Simulation summary

tetragonal NpOS (P4/nmm, tetragonal) by r2SCAN → net spin moment 1.0 μB/atom
Sr2CdBiSb (Cmc21) by r2SCAN+rVV10 → energy separation between the two highest valence bands 0.01 eV
tetragonal LaPdSn5 (P4/mmm, tetragonal) by r2SCAN → minimum palladium–tin bond distance d_min 2.84 Å, minimum lanthanum–tin bond distance d_min 3.38 Å
Mg4ZrNbFe2Rh8 (I4/mmm) by PET-OMat-S (machine-learned potential) → volume 15 Å^3/atom
rhombohedral LaCuPCl (R-3m, rhombohedral) by r2SCAN+rVV10 → enthalpy of formation -1.6 eV/atom
tetragonal YSn3 (P4/mmm, tetragonal) by PBEsol → volume 25 Å^3/atom
C32H16F12N6O4S8Zn (P-1) by r2SCAN+rVV10 → occupation n_2p per F atom 5.0, centroid of the occupied F 2p PDOS (E_VBM = 0) -7.64 eV
Tl2MnAs2S5 (Cmce) by r2SCAN → net spin moment 0.0 μB/atom
tetragonal ScRu2Sn (P4/mmm, tetragonal) by r2SCAN → size of the Ru NMR quadrupolar coupling C_Q 36.4 MHz, highest nuclear quadrupole resonance frequency of ruthenium 10.0 MHz, tin electric field gradient (V_zz) 9.86 ×10²¹ V/m², Sn-site field-gradient asymmetry parameter 0.00
Co3Al2Si (P4/mmm) by r2SCAN → net spin moment 0.2 μB/atom
monoclinic TlGaCl2F4 (C2/m, monoclinic) by r2SCAN → density ρ 5.299 g/cc, mean nearest-neighbor separation 2.056 Å, cell length a 9.747 Å, unit cell dimension b 6.344 Å, cell length c 4.929 Å, interaxial angle β in the conventional cell 120.0 °
FeRuAl4 (Cmmm) by r2SCAN → average DOS within approximately ±0.4 eV of the Fermi level 0.242 states/eV per atom, Voigt–Reuss–Hill shear modulus 130.4 GPa, isotropic Young's modulus in the Voigt–Reuss–Hill (VRH) scheme 313.0 GPa, largest normal-mode wavenumber at the simulation cell's Brillouin-zone center 466.8 cm^-1, energy of mixing ΔE_mix (reference states: RuAl2 and FeAl2, both in space group I4/mmm) 17.01 meV per atom, Hill-averaged Poisson ratio 0.200
Th6Mn23-type Hf6Co23 by r2SCAN → vibrational free energy F_vib at T = 50 K 36 meV per atom, vibrational free energy F_vib at T = 100 K 33 meV per atom, vibrational free energy F_vib at T = 200 K 17 meV per atom, vibrational free energy F_vib at T = 298 K -9 meV per atom, vibrational free energy F_vib at T = 600 K -131 meV per atom, vibrational free energy F_vib at T = 1000 K -351 meV per atom
Cs2RbBAs2 (C2/c) by r2SCAN+rVV10 shifted to the HSE06 gap → calculated blueshift of the absorption onset from the bandgap 0.16 eV, threshold energy for direct absorption of 10 per micrometer 2.57 eV, direct absorption coefficient at 589 nm 0.00 per μm, maximum theoretical PV efficiency for a 0.5-micrometer-thick absorber (direct absorption only) 15.3 %
trigonal indium sesquiselenide (P31m, trigonal) by r2SCAN+rVV10 → bulk elastic modulus 39 GPa [observed: In2Se3 (beta' (monoclinic, layered), C2/m): bulk modulus = 41.7 GPa (powder, synchrotron XRD in diamond anvil cell)]
V2IBr5 (P1) by HSE06 → calculated smallest direct band-gap energy E_g,dir 2.28 eV, calculated E_g (with SOC) 2.16 eV
rhombohedral Ca2MgRhO6 (R-3, rhombohedral) by OFR2 (remark: not the ground state) → net spin moment 0.3 μB/atom
triclinic KGaBr6 (P1, triclinic), -1% [001] uniaxial strain by r2SCAN (remark: doubtful) → hole effective mass m_h* harmonically averaged over directions 3.005 m0
monoclinic C2H2N4O3 (P2_1/c, monoclinic) by r2SCAN+rVV10 → m* of holes at 3° from the normal to (001) 7.7 m0, effective hole mass along a direction 3° from the a axis 8.2 m0, m*_h,b 24 m0
tetragonal Rh2InSi2 (I4/mmm, tetragonal) by r2SCAN → resistivity–mean free path product along the worst axis 22.9 ×10⁻¹⁶ Ω m²
Tl-2234 (TBCCO-2234) by HSE06 → calculated smallest direct band-gap energy E_g,dir 0.72 eV
hexagonal CaCu4Ga (P-6m2, hexagonal) by r2SCAN → plasma frequency ω_p 6.35 eV, root-mean-square Fermi velocity 8.32 ×10⁵ m/s, resistivity–mean free path product (ρλ) 10.8 ×10⁻¹⁶ Ω m², minimum unscreened plasma frequency 5.55 eV, maximum plasma frequency 7.71 eV, product of resistivity and electron mean free path along the most favourable axis 7.75 ×10⁻¹⁶ Ω m²
NbTaAs (Nb fraction 0.25) (I4_1md, tetragonal), configurationally random alloy by r2SCAN → mixing enthalpy -1.1 meV per atom, interaction parameter Ω -0.012 eV per shared site, density ρ 11.16 g/cc, volume expansion relative to Vegard's rule 0.0 %
orthorhombic BaInAl (Pnma, orthorhombic) by r2SCAN → L* value 81, a* 2, CIELAB b* -3, C*_ab 3